| compound | symmetry | system | measured | functional | result |
|---|---|---|---|---|---|
| AlP | P42/mnm | +3% uniaxial strain along [001] | unstrained AlP (zincblende, F-43m): smallest direct gap = 3.62 eV (298 K) | TASK | calculated minimum vertical band gap 2.443 eV |
| trigonal Al2BP3 | P3m1 | - | - | PBE0 | calculated minimum vertical band gap 2.789 eV |
| C18H12 | C2/c | - | optical gap = 3.3 eV (20 K, transmission EELS) | LDA | calculated minimum vertical band gap 2.404 eV |
| NaLi2VO4 | I-42m | - | - | LDA+U | calculated minimum vertical band gap 4.099 eV |
| monoclinic C3H6O | P21/c | at a pressure of 6 GPa | - | HSE06+D3(BJ) | calculated minimum vertical band gap 5.200 eV |
| trigonal Sn2GeSSe5 | P3m1 | - | - | HSE12 | calculated minimum vertical band gap 1.308 eV |
| orthorhombic Y2Ga4ScAlN8 | Amm2 | uniaxially strained by -1% along [001] | - | PBEsol | calculated minimum vertical band gap 1.859 eV |
| NbI5 | P-1 | - | - | rev-vdW-DF2 | calculated minimum vertical band gap 0.745 eV |
| monoclinic HfSiC2 | Cm | - | - | HSE06 | calculated minimum vertical band gap 1.710 eV |
| orthorhombic BaPb4S5 (barium lead sulfide) | Immm | using the BaPb4Se5 cell parameters | - | SOGGA | calculated minimum vertical band gap 1.206 eV |
| orthorhombic CaSn2Se3 (calcium tin selenide) | Immm | - | - | HSE06 | calculated minimum vertical band gap 1.031 eV; directionally averaged hole effective mass (harmonic mean) 0.150 m_0 |
| tetragonal magnesium orthosilicate (Mg2SiO4) | I-42d | - | Mg2SiO4 (forsterite, Pnma): band gap = 8.8 eV | DD-r2SCANH | calculated minimum vertical band gap 8.765 eV |
| perite (PbBiO2Cl) | - | (110) surface, 10.2 Å thick film | PbBiO2Cl (Cmcm): optical gap = 2.45 eV (at an unstated temperature, by diffuse reflectance, on a powder) | HSE06 | calculated minimum vertical band gap 3.333 eV |
| orthorhombic Ga3InAs2Sb2 | Pmm2 | - | - | HSE06 | calculated minimum vertical band gap 0.371 eV |
| monoclinic Li2ZnSiSe2S2 | C2 | - | - | HSE06 | calculated minimum vertical band gap 4.130 eV; directionally averaged hole effective mass (harmonic mean) 0.922 m_0; Voigt–Reuss–Hill shear modulus 21.33 GPa; Hill Young's modulus E_H 54.86 GPa; Poisson's ratio (Voigt–Reuss–Hill average) 0.286; longitudinal sound speed in the polycrystalline material 4.684 km/s |
| chalcopyrite magnesium germanium arsenide | - | - | - | HSE06 | calculated minimum vertical band gap 1.540 eV |
| cubic NaBaTiBiO6 | F-43m | - | - | GW (G0W0@PBE) | calculated minimum vertical band gap 2.467 eV |
| Mg2CdZnO4 | P-4m2 | +1% uniaxial strain along [001], other dimensions held | - | HSE06 | calculated minimum vertical band gap 2.893 eV |
| baddeleyite-type NbNO | P21/c | - | NbNO (P21/c): band gap = 2.1 eV (film) | AM05 | calculated minimum vertical band gap 1.713 eV |
| tetragonal InAl4NSb4 | I-4 | at a pressure of 1 GPa | - | TASK | calculated minimum vertical band gap 1.640 eV |
| tetragonal Na2TlTaSe4 (sodium thallium tantalum selenide) | I-42m | - | - | DD-r2SCANH | calculated minimum vertical band gap 3.028 eV |
| scheelite scandium vanadate | - | +1.5% (001) biaxial strain | unstrained ScVO4 (I41/amd): optical gap = 3.49 eV (77 K, lowest band of the luminescence excitation spectrum) | WC | calculated minimum vertical band gap 2.311 eV |
| (100) tetragonal Pb2SeTe surface | I41/amd | 9.4 Å thick film | bulk PbSe0.5Te0.5 (alloy, Fm-3m): band gap = 0.3 eV (300 K, optical gap) | LDA | calculated minimum vertical band gap 0.601 eV |
| orthorhombic strontium zinc oxide (SrZnO2) | Pnma | at a pressure of 4 GPa | SrZnO2 (Pnma): band gap = 3.95 eV (nanostructure, optical absorption edge) | LDA | calculated minimum vertical band gap 2.143 eV |
| monoclinic C6F4Cl2 | P21/c | - | - | DD-r2SCANH | calculated minimum vertical band gap 7.169 eV |
| monoclinic Cd3Sc3P3SeS2 | Cm | - | - | BEEF-vdW | calculated minimum vertical band gap 2.158 eV |
| monoclinic zinc molybdate (ZnMoO4) | P21/c | -1.5% biaxial strain in (001), no Poisson relaxation | unstrained ZnMoO4 (wolframite, P2/c): band gap = 3.22 eV | HSE06 | calculated minimum vertical band gap 5.796 eV |
| orthorhombic gallium tantalate (GaTaO4) | Cmmm | uniaxially strained by +3% along [100] | - | HSE06 | calculated minimum vertical band gap 3.425 eV |
| monoclinic GaAl2N2P | Cm | -1.2% (100) biaxial strain | - | HSE06 | calculated minimum vertical band gap 0.740 eV |
| rhombohedral RbAu3Si (rubidium gold silicide) | R3m | +1% (11-20) biaxial strain | - | HSE06 | calculated minimum vertical band gap 0.308 eV; strain energy 1.318 meV/atom; average in-plane stress (σ_xx + σ_yy)/2 (tensile > 0) 0.882 GPa |
| rhombohedral BaCaS2 (barium calcium sulfide) | R-3m | -0.8% (0001) biaxial strain | - | r²SCAN | calculated minimum vertical band gap 2.928 eV |
| orthorhombic CsKNb2O6 (cesium potassium niobium oxide) | Amm2 | using the RbKNb2O6 cell parameters | - | PBEsol | calculated minimum vertical band gap 2.379 eV |